First-principles data

Within GW (G0W0 from PBE), KTaO3 (space group Pm-3m, No. 221) (+2% biaxial strain in the (001) plane) is found to have a theoretical smallest direct gap of 3.938 eV. As measured, unstrained KTaO3 (Pm-3m) has a smallest direct gap of 4.15 eV (295 K, spectroscopic ellipsometry).
Within LDA, zinc-blende GaAs (space group F-43m) is found to have a theoretical smallest direct gap of 0.429 eV. In experiments on it, the band gap is 1.43 eV (bulk).
Within PBE+D3(BJ), an atomically thin sheet of tetradymite-type Bi2SeTe2 (space group R-3m, No. 166) (3 layers) is found to have a theoretical smallest direct gap of 0.383 eV. Experiment gives bulk Bi2SeTe2 (R-3m) a band gap of 0.29 eV (maximum of Bi2Te3-Bi2Se3 solid solutions, near this composition).
Within LDA, zinc-blende SiC (+3% biaxial strain in the (110) plane, other dimensions held) is found to have a theoretical smallest direct gap of 4.136 eV. In the lab, unstrained SiC (3C, F-43m) shows a smallest direct gap of 6.0 eV (298 K).
Within HSEsol, a sheet of InGaSSe is found to have a theoretical smallest direct gap of 2.134 eV.
Within GGA-PBEsol, GaAl2AsSb2 (space group Cm, No. 8) is found to have a theoretical smallest direct gap of 0.836 eV.
Within HSEsol, HgZnSTe (space group R3m) is found to have a theoretical smallest direct gap of 0.468 eV.
Within GW (G0W0 from PBE), YScAlN3 (space group P3m1, No. 156) is found to have a theoretical smallest direct gap of 2.296 eV.